Calculated properties

Crystal  Space group  Case  Theory  Average volume per atom [Å³/atom]  experiment
C14H15NO5S  Cc  -  r2SCAN+rVV10  9  -
Cd5PbTe6  R3, #146  -  PBEsol  36  -
Rb2Cu(H2P2O7)2·2H2O  P-1  -  r2SCAN+U  12  -
Cu2AgF6  P2_1/c, #14  -  r2SCAN  13  -
copper pyroarsenate  C2/m, #12  -  r2SCAN+U  12  Cu2As2O7 (C2/c): volume = 12.40 Å³/atom (293 K, diffraction)
Cu4CaSrO6  Pmm2, #25  -  SevenNet-0 (machine-learned potential)  13  -
BeBCN3  P6_3/m, #176  -  HSE06  11  -
Cd5STe2Se2  C2/m, #12  -  MACE-MPA-0 (machine-learned potential)  25  -
U2CrBa3O9  Cm, #8  -  r2SCAN+U  15  -
HoNiSb  F-43m  -  HSE06  21  volume = 20.74 Å³/atom (diffraction)
In5P2Bi2Sb  C2, #5  (001)-plane biaxial strain: +1.5%  PET-OMAD-S (machine-learned potential)  32  -
Mo5Ge3  P6_3/mcm, #193  -  HSE06  15  -